DFT results

1. InScCs2Br6 (space group No. 148): PET-MAD-S 1.6 (machine-learned potential) cell volume per atom 38 A^3/atom
2. hexagonal WC (space group P-6m2): rev-vdW-DF2 cell volume per atom 10 A^3/atom; vs measured: volume 10.38 Å³/atom (diffraction)